Simulation summary

Compound	Space group	experiment	Theory	Volume [Å³/atom]
TaO	R-3m	TaO (Fm-3m): volume = 10.81 Å³/atom (diffraction)	GGA-PBEsol	10.8
Ti2MoCo	P4/mmm	-	r²SCAN	14.4
ScTiSbO6	P-31c	-	r²SCAN	11.4
KZn2PuCl8	R-3	-	r2SCAN+rVV10	26.5